First-principles data

With r2SCAN+rVV10, we obtain for K3Sr2As3 in I-42m a net magnetization of 0.00 μB per atom.
Calculations on gamma-tin(II) fluoride with a symmetry test for polarity (on r2SCAN+rVV10's structure) yield an intrinsic ferroelectric switching field Esw of 0.0 MV/cm.
With revTPSS, we obtain for tetragonal platinum monosulfide (uniaxial strain ε = -0.75% along [001]) a volume of 18.6 Å³ per atom. Measurements on unstrained PtS (P42/mmc) find a volume of 18.36 Å³/atom (diffraction).
With HSE06, we obtain for Tm2Ba3O6 in C2/m a D_calc of 6.99 g cm⁻³ and an energy relative to competing phases of 61 meV per atom.
With r²SCAN, we obtain for cesium graphite (CsC8) in P6/mmm a highest zone-centre vibrational wavenumber excluding the longitudinal-optical (LO) shift of 1457 cm^-1, a lowest optical phonon frequency of 47 cm^-1 and a r.m.s. frequency √⟨ω²⟩ of the vibrational modes of 937 cm^-1.
With r²SCAN, we obtain for ZrCs2SeCl4 in Immm a net magnetization of 0.00 μB per atom.
With r2SCAN+U, we obtain for MnMg2O3 in P-3m1 a volume of 9.9 Å³ per atom.
Calculations on Ga3(NH3)2Cl7 in P1 with r2SCAN+D4 yield a D_calc of 2.40 g cm⁻³.
Calculations on AlNb2C MAX phase in P6_3/mmc (uniaxial strain ε = +1.2% along [0001]) with LDA yield a calculated energy band gap of 0.00 eV. When unstrained AlNb2C (P63/mmc) is measured, the band gap is 0 eV (a metal, no gap).
With r2SCAN+rVV10, we obtain for PtTeSe in P3m1 a D_calc of 9.82 g cm⁻³, an energy relative to competing phases of 14 meV per atom, a cohesive energy of 4.20 eV/atom and an electronic DOS g(EF) of 0.30 per eV per atom.
With HSE06, we obtain for calcite-type aluminum orthoborate a calculated Eg^dir of 8.09 eV, a D_calc of 3.61 g cm⁻³ and an energy relative to competing phases of 26 meV per atom.
With r2SCAN+D4, averaged at 300 K, we obtain for TiNBr in R-3m a direction-averaged hole mass of 1.17 m_e.
With r²SCAN, we obtain for potassium fluorohafnate (K2HfF6) in C2/c a volume of 14.2 Å³ per atom.
Calculations on HgLiN in F-43m with LDA yield a lowest optical phonon frequency at Γ (imaginary shown as negative) of 147.3 cm^-1.
With r²SCAN, we obtain for γ-molybdenum monocarbide a basal-plane resistivity due to electron-phonon scattering at room temperature of 7.839 micro-ohm cm, a ρc (phonon-limited, 300 K) of 10.13 micro-ohm cm, an electron-phonon mass enhancement parameter λ of 0.182 and a mean free path of electrons at room temperature of 22.61 nm. Experimentally, MoC (hexagonal) has a resistivity of 50 μΩ cm. Experimentally, MoC (phase not stated) has an electron–phonon coupling constant of 0.67.
With PBE+D3, we obtain for AlSb in F-43m (+1% biaxial strain in the (001) plane) a calculated min. direct gap of 1.434 eV. Experiment gives unstrained AlSb (F-43m) a smallest direct gap of 2.22 eV.
Calculations on NbK3S4 in Pnma with r2SCAN+rVV10 yield a ΔHf of -1.45 eV/atom.
Calculations on NiKAsO4 in R-3 with r²SCAN yield a ΔHf of -1.59 eV/atom.
Calculations on PtMgO3 in R3c with HSE06 yield a calculated energy band gap of 2.82 eV.
Calculations on Li2Cu3Be in R-3m with r²SCAN yield a calculated energy band gap of 0.00 eV.
With r²SCAN, we obtain for Ba2TlTeO6 in I4/m a net magnetization of 0.00 μB per atom.
Calculations on GaPtRh in Pnma with r²SCAN yield a volume of 14.3 Å³ per atom.
Calculations on AlB2-type niobium diboride (uniaxial strain ε = +1% along [0001]) with r²SCAN yield an intrinsic resistivity at 300 K of 10.2 micro-ohm cm. Experiment gives unstrained NbB2 (AlB2 type, P6/mmm) a resistivity of 32 μΩ cm (298 K).
Calculations on Ba3SbF4 in P4/mmm with r2SCAN+rVV10 yield a net magnetization of 0.00 μB per atom.
With r2SCAN+rVV10, we obtain for ZrTl4S4 in P-1 a D_calc of 7.26 g cm⁻³, an energy relative to competing phases of -23 meV per atom and a cohesive energy of 4.03 eV/atom.
Calculations on CoUC2 in P4/nmm with r²SCAN yield a volume of 10.9 Å³ per atom.
With r²SCAN, we obtain for InRh2La2 in P4/mbm a D_calc of 8.50 g cm⁻³, a cohesive energy of 5.01 eV/atom and an electronic DOS g(EF) of 0.56 per eV per atom.
Calculations on TaNbC in P3m1 (1 + 1 superlattice) with PBEsol yield a ΔHf of -0.61 eV/atom.
With r²SCAN, we obtain for InBa3Te4I in I4/mcm a volume of 39.0 Å³ per atom.
Calculations on Ir4ZrGd in F-43m with r²SCAN yield a K0 of 235 GPa.
With PBE, we obtain for GaAlF6 in R-3 an average electronic part of the relative permittivity of 2.101, a static refractive index n(0) averaged over directions of 1.450 and an optical birefringence (extraordinary minus ordinary) of 0.003.
Calculations on Sr12(O2)13 in P-1 with G0W0 from r2SCAN yield a calculated minimum direct gap minus fundamental gap from G0W0, excluding exciton binding of 0.02 eV.